Computed values

Compound; Space group; Case; Theory; Remark; Result; experimental value
AlWO₄ (aluminum tungsten oxide); C2/m, #12; -; r²SCAN+U; without LO-TO splitting; highest phonon wavenumber at q = 0 (without LO–TO splitting) 895 cm-1; -
cubic Li₂S(110) deposited on ferroelectric orthorhombic HfO₂(110); -; -; r²SCAN+rVV10; -; "interfacial work of separation 1.27 J/m²; d_min (film–substrate) 1.84 Å; interface dipole 0.32 eV"; -
HfCs₂SeS₂; Cmcm, #63; -; r²SCAN+rVV10; -; "unsigned quadrupole coupling constant (QCC) of S 0.468 MHz; highest NQR transition frequency for S 0.234 MHz"; -
AlTe; R-3m; carriers: electrons; PBEsol, with HSE06's band energies; -; "μn in the basal plane of a hexagonal, trigonal or tetragonal structure 82 cm²/Vs; electron mobility weighted by the density-of-states effective mass to the power 3/2 160 cm²/Vs; electron transport lifetime τtr 25 fs; absolute value of the Seebeck coefficient S at n = 10¹⁸ cm⁻³ (n-type, same model) 480 μV/K; electron density-of-states effective mass (HSE06) 1.34 m₀"; -
baddeleyite-type hafnium oxide; -; Ta_Hf–Nᵢ complex; HSE06; "Ta_Hf–N_i(-2) can rearrange into a lower defect; Ta_Hf–N_i can rearrange into a lower defect"; net spin moment at charge -2 0 μ_B; -
amorphous Hf58Cu42; -; -; r2SCAN; "a learned potential made the glass; this method failed its lab check"; "κ_tot at 100 K 1.69 W m⁻¹ K⁻¹; κ_tot at 150 K 2.37 W m⁻¹ K⁻¹; κ_tot at 200 K 3.04 W m⁻¹ K⁻¹; κ_tot at 250 K 3.71 W m⁻¹ K⁻¹; κ_tot at 400 K 5.73 W m⁻¹ K⁻¹; κ_tot at 500 K 7.09 W m⁻¹ K⁻¹"; -
MgZnSe₂ (magnesium zinc selenide); R3m, #160; -; r²SCAN+rVV10; -; "electron effective mass in the ab plane 0.15 m₀; effective mass of electrons along the crystallographic c axis 0.21 m₀"; -
Mo6Ni7; R-3m; -; r2SCAN; -; formation energy 0.00 eV atom⁻¹; -
ZrTiSnS₆ (zirconium titanium tin sulfide); P3m1, #156; uniaxial strain ε = -1% along [112̄0]; r²SCAN+D3(BJ); -; lowest ω_opt(Γ) (< 0 if imaginary) 23.94 cm-1; -
CuMg₉O₁₀ (copper magnesium oxide); C2/m, #12; -; r2SCAN; -; "AFM–PM transition temperature TN 8.0 K; mean-field estimate of the ordering temperature 20 K; magnon bandwidth W 17 meV; maximum spin-wave velocity 3.0 km s⁻¹"; -
I41md TaP(001) on Pm-3m LuMg(100); -; -; r²SCAN+rVV10; -; contact potential across the interface 1.31 eV; -
MgCu₂Ge (magnesium copper germanide); Cmcm, #63; -; r2SCAN; -; calculated bandgap energy 0.00 eV; -
Ca3GaGe3; Imm2; -; r2SCAN; -; "stiffness coefficient c44 27.4 GPa; stiffness coefficient c55 32.3 GPa; stiffness coefficient c66 40.9 GPa"; -
CsLiN₂H₄; P6₂22, #180; -; r2SCAN; -; "frequency of the most intense Raman mode 3414 cm-1; strongest Raman peak area as % of total spectral area 24; absolute Raman scattering efficiency of the strongest line 150 ×10⁻⁹ per cm per sr; total Raman efficiency S_tot 620 ×10⁻⁹ per cm per sr; average electronic dielectric constant 2.88"; -
Y₃VO₆ (yttrium vanadium oxide); R3̄, #148; -; r²SCAN+U shifted to the HSE06 gap; -; "refractive index at 589 nm (E ⊥ c) 1.96; n (E ∥ c, λ = 589 nm) 1.94"; -
TiRu₄Al₅ intermetallic; Cmmm, #65; (100) surface plane, sites: 1; RPA, on RPBE's structures; -; "hydrogen adsorption energy in the random phase approximation -0.05 eV; RPA adsorption energy of CO -0.31 eV; E_ads(H) − E_ads(CO) (RPA) 0.26 eV"; -
Ta₁₄Ni intermetallic; P4₂/mnm, #136; -; r2SCAN; -; "shortest Ta–Ta bond length 2.62 Å; distance between the nearest tantalum and nickel atoms 2.63 Å"; -
CsNaTe; P4/nmm; Ba on Cs's site; DD-RSH-CAM; -; "(+/0) level relative to the valence band maximum 3.76 eV; (+/0) level's depth below the conduction band minimum 0.06 eV"; -
A7 antimony; -; (011̄2) surface plane, terminated by Sb over Sb; r²SCAN+rVV10; -; work function 4.26 eV; Sb (R-3m): work function 4.56 eV (mean of literature values, surface cleanliness less certain)
Ca2Ru3O8; C2/m; -; r2SCAN; -; "∂Eg/∂p -13.0 meV/GPa; calculated V(dE_g/dV) 1.74 eV; calculated volume deformation potential of the minimum direct band gap 1.89 eV; logarithmic volume derivative of the magnetic moment 0.11; bulk modulus under hydrostatic loading 134 GPa"; -
cubic BaMoO₃(100) deposited on cubic Fe(100); -; -; r²SCAN+rVV10; -; "interfacial work of separation 3.91 J/m²; d_min (film–substrate) 1.91 Å; contact potential across the interface -0.540 eV"; -
NaBS₂ (sodium metathioborate); R3̄c, #167; -; HSE06; -; "a-axis lattice constant 15.17 Å; cell parameter along the c axis 7.576 Å"; a = 15.118, c = 7.512 Å (diffraction)
tetragonal red lead; -; (110) surface plane; r2SCAN; -; surface ionisation energy 5.22 eV; -
cubic indium phosphide; F4̄3m, #216; O_P–V_P complex; HSE06; the host may rearrange around O_P–v_P(0); net spin moment at charge 0 0 μ_B; -
Sc₄RhPd₂ intermetallic; Cmmm, #65; -; r2SCAN; -; "450 nm reflectance 33 %; 550 nm reflectance 47 %; 633 nm reflectance 57 %; 650 nm reflectance 58 %"; -
Co₄ZnGa₃ intermetallic; R3̄m, #166; -; MACE-MPA-0 (machine-learned potential); -; average volume per atom 12.0 Å^3/atom; -
MgNiCoO₄ (magnesium nickel cobalt oxide); Imma, #74; -; r²SCAN+U; -; "Bader partial charge averaged over Mg sites 1.74 e; Bader partial charge averaged over Ni sites 1.45 e; Bader partial charge averaged over Co sites 1.54 e; Bader partial charge averaged over O sites -1.18 e"; -
Fe₄Ni₁₅Zn intermetallic; P4/mmm, #123; -; r2SCAN; -; "maximum atomic magnetic moment μ_max 3.18 μ_B; magnetization 1.20 T; magnitude of the spin polarization at the Fermi level 44 %; energy change from FM to the most stable non-FM ordering 8 meV per magnetic atom"; -
C₁₀H₆Cu₃N₁₆O₄; P2₁/c, #14; -; r²SCAN+rVV10; -; formation energy 0.03 eV atom⁻¹; -
ScHfNi₄ intermetallic; F4̄3m, #216; -; r2SCAN; -; "plasma energy ħω_p 3.52 eV; root-mean-square Fermi velocity 3.05 ×10⁵ m/s; interconnect figure of merit ρλ 13.2 ×10⁻¹⁶ Ω m²"; -
Cd₅MgS₂Te₄; P3m1, #156; P_Te defect (site 3 of 4), substitution level 1/12; LDA; doubtful; "total magnetization of the cell 0.259 μ_B; largest atomic spin magnetic moment 0.067 μ_B"; -
Mn₂ZrTe₄ (manganese zirconium telluride); C2/m, #12; -; r²SCAN+rVV10; -; K0 46 GPa; -